First-principles data

Within DFT-r2SCAN, Mg2Ge3O8 (C2/m) (at 600 K) is found to have a lattice thermal conductivity of 8.7 W/m-K, an isotopically pure κ$_{ph}$ of 8.8 W/m-K, a phonon thermal conductivity for a grain size of 100 nm of 6.1 W/m-K, a lattice thermal diffusivity of 2.4 mm²/s, a C$_{V}$/V of 3.63 MJ/(m³ K) and a heat-capacity-weighted anharmonic linewidth (% of frequency) of 3.2.
chalcopyrite magnesium silicon phosphide (at the r²SCAN equilibrium geometry) was studied in QSGW with the vertex, where its computed smallest direct gap equals 2.38 eV. When it is measured, the band gap is 2.34 eV (chalcopyrite, UV-vis-NIR transmittance).
cubic La$_{3}$In$_{2}$Ga$_{3}$O$_{12}$ (Ia-3d, #230) (at T = 300 K) was studied in DFT-r2SCAN, where its median mean free path of heat carriers equals 120 nm, its v$_{median}$ of heat-carrying phonons equals 3.0 km s⁻¹ and its median lifetime of the phonons responsible for heat conduction equals 29 ps.
A Mg-for-Li substitution in cubic K$_{2}$LiGaF$_{6}$ (Fm-3m, #225) was studied in r²SCAN with HSE06 band edges (remark: further charges may be stable), where its number of unpaired electrons in the +1 charge state equals 0.00 and its number of unpaired electrons in the 0 charge state equals 1.
Within DFT-r2SCAN, monoclinic Ni$_{2}$Cu$_{8}$Zn (C2/m, #12) is found to have a lightness (L*) of 84, a CIELAB a* (+ red, − green) of 0.00, a CIELAB yellow-blue coordinate b* of 4 and a CIE 1976 a,b chroma of 4.
cubic BaLu$_{2}$O$_{4}$ (Fd-3m, #227) was studied in DFT-HSE06, where its computed smallest direct gap equals 4.93 eV and its computed band gap with SOC equals 4.36 eV.
Within r²SCAN+rVV10, a film of tetragonal HfO$_{2}$(001) on cubic LuN(100) is found to have a work of separation per unit area of 1.50 J m-2, a shortest nearest-neighbor distance across the interface of 2.09 Å and an interface dipole of 1.13 eV.
Within r²SCAN+rVV10, monoclinic CsK$_{2}$IBr$_{4}$ (C2/c, #15) is found to have a formation energy of -1.45 eV per atom.
Within DFT-r2SCAN, rhombohedral AgCu (R-3m, #166) is found to have a D(E) averaged from about 0.4 eV below to about 0.4 eV above E$_{F}$ of 0.271 states/eV per atom.
Within SevenNet-l3i5 (machine-learned potential), trigonal Fe$_{2}$Si (diiron silicide) (P-3m1, #164) ((0001)-plane biaxial strain: +1%, cell clamped out of plane) is found to have an energy difference ΔE with respect to the unstrained lattice of 3.942 meV/atom and an avg. in-plane stress (+ = tension) of 5.729 GPa.
orthorhombic CsTaWO$_{6}$ (Imma, #74) was studied in DFT-r2SCAN, where its net magnetic moment μ equals 0.00 μB/atom.
Within DFT-r2SCAN, a dilute solid solution of silicon in orthorhombic ZrRh (Pnma, #62) (remark: it replaces Rh; with a chemical potential of -1.72 eV for the replaced atom) is found to have a ΔH$_{sol}$ (elemental solute reference) of -1.01 eV.
C12H14N2OS (P-1) was studied in r²SCAN+rVV10, where its elastic constant C$_{44}$ equals 7.6 GPa, its elastic constant C$_{55}$ equals 4.7 GPa, its elastic constant C$_{66}$ equals 6.0 GPa, its elastic constant C$_{14}$ equals -0.5 GPa, its elastic constant C$_{15}$ equals 0.5 GPa and its elastic constant C$_{16}$ equals -0.2 GPa.
tetragonal K$_{3}$In$_{2}$Br$_{5}$ (I4/mmm, #139) (strained +2.25% in shear between [110] and [001]) was studied in CAM-B3LYP, where its wavenumber of the lowest-lying optical phonon at the Brillouin zone centre (negative if imaginary) equals 18.18 1/cm.
Within DFT-r2SCAN, monoclinic Na$_{3}$Sr$_{2}$TcO$_{6}$ (C2/m, #12) is found to have a computed smallest direct gap of 0.55 eV.
Within DFT-r2SCAN, trigonal Ta$_{2}$V$_{4}$C$_{3}$N$_{3}$ (P3m1, #156) (cell parameters taken from Ta$_{2}$Nb$_{4}$C$_{3}$N$_{3}$) is found to have a computed energy gap of 0.00 eV.
Within dielectric-dependent PBE0, amorphous Ti$_{0.8}$Ba$_{0.2}$O$_{1.8}$/GaN (remark: a learned potential made the glass) is found to have a computed E$_{g}$,ins of 5.034 eV.
Valence-band holes in monoclinic Sr$_{5}$CaSe$_{6}$ (C2/m, #12) was studied in HSE06 + SOC, where its Seebeck coefficient (1e+18 cm⁻³ doping, 900 K) equals 648 μV K⁻¹, its Seebeck coefficient (1e+19 cm⁻³ doping, 900 K) equals 450 μV K⁻¹, its Seebeck coefficient (1e+20 cm⁻³ doping, 900 K) equals 258 μV K⁻¹ and its Seebeck coefficient (1e+21 cm⁻³ doping, 900 K) equals 107 μV K⁻¹.
Within DFT-r2SCAN, orthorhombic HfNiB$_{4}$ (Pbam, #55) is found to have a volume of 8.7 Å³/atom.
Within r²SCAN+rVV10, ZrGeTe3 (Pnma) is found to have a hole effective mass along the b axis of 0.46 m_e, a m*$_{h}$,a of 0.97 m_e and a hole effective mass along [001] of 1.2 m_e.
Pb vacancy in Pb3O4 (P42/mbc) (site 8h at 0.15 0.16 0, in equilibrium with the phases into which the crystal would decompose) was studied in r²SCAN with HSE06 band edges, where its defect formation energy at the valence band maximum (q = +2) equals 3.14 eV, its defect formation energy at the valence band maximum (q = +1) equals 2.88 eV and its defect formation energy at the valence band maximum (q = -2) equals 4.87 eV.
tetragonal MnRh$_{2}$Ga$_{3}$ (P4/mmm, #123) was studied in DFT-r2SCAN, where its maximum spin moment within an atomic sphere equals 3.23 μB.
Within r²SCAN+rVV10 with HSE06 band edges, a F-for-Se substitution in orthorhombic germanium selenide (at the chemical potential limit most favorable to the defect) is found to have a defect formation energy at the valence band maximum (q = +1) of 0.76 eV and a defect formation energy at the valence band maximum (q = 0) of 1.76 eV.
Within DFT-r2SCAN, the (01-15) face of rhombohedral AuRhS$_{2}$ (R-3m, #166) (terminated by a half layer of Au over S, from the bulk band edges) is found to have a surface ionization potential (IP) of 5.73 eV.